| crystal | symmetry | system | theory | result | measured |
|---|---|---|---|---|---|
| CaCu₆O₈ | Fm3̄m, no. 225 | temperature: 300, mass of: Ca, mass: 157.2 | Boltzmann equation in r²SCAN+U, with Ca's mass set to 157.2 | mean width of the phonons, as a share of their frequency, at 300 K by the Boltzmann equation in r2SCAN+U, with one element's mass changed 0.86 %; share of the lattice thermal conductivity that is tunnelling between modes at 300 K by the Boltzmann equation in r2SCAN+U, with one element's mass changed 1.87 %; share of the heat-carrying phonons' scattering that is by four-phonon collisions at 300 K by the Boltzmann equation in r2SCAN+U, with one element's mass changed 3.3 %; free path beyond which half of the heat is carried at 300 K by the Boltzmann equation in r2SCAN+U, with one element's mass changed 94.4 nm | - |
| YBiCu₂O₂S₂ | P4mm, no. 99 | - | DFT (r2SCAN) | elastic constant (C11) 189 GPa; elastic constant (C12) 64.8 GPa; elastic constant (C13) 65.0 GPa; elastic constant (C33) 122 GPa; elastic constant (C44) 33.0 GPa; elastic constant (C66) 49.0 GPa | - |
| NaTlCeS₃ | P2₁/m, no. 11 | - | r²SCAN+rVV10 shifted to the HSE06 gap | refractive index at 589 nm (along b) 2.96; refractive index at 589 nm (at 27° from c) 3.04; refractive index at 589 nm (at 30° from a) 3.23 | - |
| Ba₃Tl₂ | I4/mmm, no. 139 | - | rev-vdW-DF2 | density 6.46 g/cm³; energy above competing phases 8 meV/atom; states at Fermi level 0.93 per eV per atom | - |
| NiRhBi₂ | P3̄m1, no. 164 | - | DFT (r2SCAN) | calculated band gap 0.00 eV | - |
| CoTa₂F₁₂ | P1̄, no. 2 | - | hybrid DFT (HSE06) | electronic permittivity 2.27; refractive index 1.51; birefringence 0.008; reflectance below the gap 0.041; electronic polarisability 13.9 Å³ per formula unit | - |
| BiAsO₄ | I4₁/a, no. 88 | (110) biaxial strain, ε = -0.5% | PET-OMat-S (machine-learned potential) | energy relative to the unstrained cell 0.356 meV/atom; mean in-plane stress, positive in tension -0.890 GPa | - |
| CaFe₆Ge₆ | P6/mmm, no. 191 | - | DFT (r2SCAN) | interband ε2 (0.5 eV) 57; interband ε2 (0.75 eV) 48; interband ε2 (1 eV) 35; interband ε2 (1.25 eV) 29; interband ε2 (1.5 eV) 27; interband ε2 (2 eV) 21 | - |
| Al₂TeO₆ | P3̄1m, no. 162 | (112̄0) biaxial strain, ε = +1.5% | DFT (PBEsol) | mean electron effective mass 0.29 m_e | - |
| Ni4IrGa5 | P4/mmm | - | DFT (r2SCAN) | resistivity times mean free path along worst axis 11.1 ×10⁻¹⁶ Ω m² | - |
| Hf₂Se₃ | C2/c, no. 15 | - | DFT (r2SCAN) | reflectance (450 nm) 22 %; reflectance (550 nm) 21 %; reflectance (633 nm) 33 %; reflectance (650 nm) 39 % | - |
| SbSiTe3 | R-3 | - | GW (G₀W₀@r²SCAN) | calculated band gap 1.02 eV | band gap 0.6 eV (powder, optical absorption edge) |